In experiments on GaMg2 (P-62c), the volume is 20.15 Å³/atom (diffraction) and the formation enthalpy is -27.2 kJ/mol (derived from measured fusion and liquid mixing enthalpies, fusion and mixing calorimetry).
Task: estimate the RPBE result for GaMg2 in No. 62 (compare: elements).
Answer: volume calculated with the RPBE functional 21.08 Å3/atom and ΔE_f (RPBE) -0.119 eV/atom

Task: estimate the RPBE result for CoGe3Sr in No. 107 (compare: mixture).
Answer: volume calculated with the RPBE functional 19.86 Å3/atom and ΔE_f (RPBE) -0.353 eV/atom